Simulation summary

| formula | space group | system | functional | remark | result | experimental value |
|---|---|---|---|---|---|---|
| BaLa4Si3 | I4/mcm | - | r2SCAN meta-GGA | - | cell volume per atom 29.5 Å3/atom | - |
| CuInGa₄S₈ | P4̄2m | - | DFT (PBEsol) | doubtful | total (electronic + ionic) dielectric constant 10.8 | - |
| La₂Rh₃IrGe₄ | P4̄m2 | - | r2SCAN meta-GGA | - | electric field gradient (EFG) Vzz at lanthanum nuclei 2.55 ×10²¹ V/m²; EFG asymmetry parameter η at the La site 0.48; magnitude of CQ(La) 12.7 MHz; highest nuclear quadrupole resonance frequency of lanthanum 2.66 MHz | - |
| CsH₄I₃ | C2/m | - | HSE06 hybrid DFT | - | calculated band gap 2.40 eV | - |
| V₄SiC₃ | P6₃/mmc | - | r2SCAN meta-GGA | - | C11 439 GPa; C12 162 GPa; C13 166 GPa; C33 414 GPa; C44 188 GPa | - |
| Rb2NaLiSe2 | Ibam | - | r2SCAN+rVV10 shifted to the HSE06 gap | - | na(589 nm) 2.04; refractive index n along [010] at λ = 589 nm 2.05; index of refraction along c at a wavelength of 589 nm 2.04 | - |
| KTc2Cl11 | P-1 | - | r2SCAN+rVV10 | - | orbital-resolved DOS at EF for Tc 4d (eV⁻¹ per Tc atom) 1.36; orbital-resolved DOS at EF for Cl 3p (eV⁻¹ per Cl atom) 0.39 | - |
| Ge₉C | R3m | - | DFT (PBEsol) | without LO-TO splitting | maximum zone-center phonon frequency (no LO-TO splitting) 620 cm⁻¹ | - |
| Sc₂MgAu₄Al | R3̄m | - | r2SCAN meta-GGA | - | magnitude of CQ(Mg) 1.92 MHz; highest nuclear quadrupole resonance frequency of magnesium 0.576 MHz; electric field gradient (EFG) Vzz at aluminum nuclei -0.28 ×10²¹ V/m²; EFG asymmetry parameter η at the Al site 0.00; magnitude of CQ(Al) 1.00 MHz; highest nuclear quadrupole resonance frequency of aluminum 0.301 MHz | - |
| CaLa₂GeO₆ | R3̄ | - | r2SCAN meta-GGA | - | conduction-band Fröhlich electron–phonon coupling constant 5.61; αh 3.73; binding energy of the hole polaron 237 meV; m* (hole polaron) 3.9 m0; effective LO phonon energy ħω_LO 60 meV | - |
| NaBaIrH₆ | F4̄3m | - | SCAN+rVV10 | - | calculated largest energy gap near the Fermi level 3.503 eV; calculated energy gap between occupied and unoccupied states 3.503 eV | - |
| Sc₃Pt₂Zn | P3̄m1 | - | r2SCAN meta-GGA | - | shear modulus G 36.4 GPa; Young modulus 99.1 GPa; Poisson coefficient 0.36; crystallographic density Dx 9.10 g/cm3; bulk modulus B 118 GPa; elastic anisotropy (universal index) 0.53 | - |
| BaGa4Sb2O12 | I4/m | - | HSE06 hybrid DFT | - | calculated smallest direct gap 4.52 eV; calculated band gap including spin-orbit coupling 4.52 eV; calculated direct gap Eg,dir with spin-orbit coupling included 4.52 eV | - |
| Cs₂LiYF₆ | Fm3̄m | - | r2SCAN meta-GGA | - | energy above the hull (EAH) 31 meV atom⁻¹; cohesive energy per atom 4.82 eV per atom; crystallographic density Dx 4.64 g/cm3 | - |
| Sn₅SbTe₄ | I4/m | - | r2SCAN+rVV10 | - | net spin moment 0.00 μB per atom | - |
| cubic yttrium oxyfluoride | F4̄3m | - | r2SCAN meta-GGA | signs depend on the cell's orientation | ionic contribution to the Pockels coefficient r41 -4.62 pm/V | - |
| BaAl2O4 | P6322 | -0.75% uniaxial strain along [1-100] | r2SCAN meta-GGA | - | cell volume per atom 14.8 Å3/atom | unstrained BaAl2O4 (P6322): volume 14.88 Å³/atom (diffraction) |
| Ir₄P₄TeSe₃ | R3 | on the lattice of Ir4As4TeSe3 | r2SCAN meta-GGA | - | wavenumber of the lowest-lying optical phonon at the Brillouin zone centre (negative if imaginary) 112.3 cm⁻¹ | - |
| MgCd₂As₂ | I4₁/acd | temperature: 300 | r2SCAN meta-GGA | - | lattice thermal conductivity along the c axis at 300 K (BTE, r2SCAN) 0.65 W/mK | - |
| Y₄SiSb₂ | I4̄2d | Sb-121 Mossbauer data | r2SCAN+rVV10 | - | Sb isomer shift relative to InSb 1.63 mm/s | - |
| (001)-oriented MgGa₂SnN₄ surface | I4̄2m | top layer a half layer of Ga, then 2 N, from the bulk band edges | HSE06 hybrid DFT | - | valence band maximum below the vacuum level 5.43 eV | - |
| Bi3SeS3 | P21/m | electrons | HSE06+SOC | - | 600 K Seebeck coefficient when doped to 1e+18 carriers per cubic centimeter -5 uV/K; 600 K Seebeck coefficient when doped to 1e+19 carriers per cubic centimeter -4 uV/K; 600 K Seebeck coefficient when doped to 1e+20 carriers per cubic centimeter -4 uV/K; 600 K Seebeck coefficient when doped to 1e+21 carriers per cubic centimeter 1 uV/K | - |
| CsRbCd₂Sb₂ | P3̄m1 | - | r2SCAN+rVV10 | - | conduction-band density-of-states effective mass 0.085 m0; electron effective density of states (Nc) at 300 K 6.2e+17 per cm³; energy separation to the next conduction band 0.11 eV; effective mass of a hole (m*h) 0.33 m0; hole density-of-states effective mass 0.85 m0; effective DOS Nv (T = 300 K) 2e+19 per cm³ | - |
| BaCaS2 | P63/mmc | - | r2SCAN meta-GGA | - | cell volume per atom 27.5 Å3/atom | - |
| BaPtSi | P213 | - | HSE06+SOC | - | intrinsic carrier concentration ni at T = 300 K 9.8e+20 per cm³; intrinsic carrier concentration ni at T = 600 K 1e+21 per cm³; intrinsic carrier concentration ni at T = 900 K 1e+21 per cm³ | - |
| Nd6NpO12 | R-3 | - | r2SCAN meta-GGA | without scattering by spins | lattice thermal conductivity κa at 300 K from r2SCAN BTE calculations 4.39 W/mK; b-axis lattice thermal conductivity at 300 K from the Boltzmann transport equation with r2SCAN 4.39 W/mK; lattice thermal conductivity along the c axis at 300 K (BTE, r2SCAN) 5.53 W/mK; isotopically pure average lattice thermal conductivity at 300 K (r2SCAN, BTE) 4.79 W/mK; largest eigenvalue of κ_lat (r2SCAN, phonon BTE, T = 300 K) 5.53 W/mK | - |
| NpIr₂P₂ | P4/nmm | - | r2SCAN meta-GGA | - | density of states at the Fermi level 0.32 per eV per atom | - |
| Ag₅(PO₄)F₂ | Amm2 | - | r2SCAN meta-GGA | - | calculated band gap 0.38 eV | - |
| AmSb₃O₉ | Cmcm | - | r2SCAN meta-GGA | - | energy above the hull (EAH) 0.0 meV atom⁻¹; cohesive energy per atom 4.60 eV per atom; crystallographic density Dx 7.40 g/cm3; formation energy with SOC -1.864 eV per atom | - |
| AcGeRuO₆ | P3̄1c | - | r2SCAN meta-GGA | - | E_form -2.16 eV per atom | - |
| Ba₂ScMoO₆ | I4/mmm | - | r2SCAN+U | - | conduction-band density-of-states effective mass 2.6 m0; electron effective density of states (Nc) at 300 K 1e+20 per cm³; CB1–CB2 separation within the CBM spin channel 0.03 eV; effective mass of a hole (m*h) 5.7 m0; hole density-of-states effective mass 8.0 m0; effective DOS Nv (T = 300 K) 5.7e+20 per cm³ | - |
| PZT 75/25 | Cm | - | r2SCAN meta-GGA | - | conduction-band Fröhlich electron–phonon coupling constant 1.74; polaronic binding energy of a conduction electron 108 meV; polaron effective mass m*p (electron) 0.70 m0; αh 2.45; binding energy of the hole polaron 154 meV; m* (hole polaron) 1.6 m0 | - |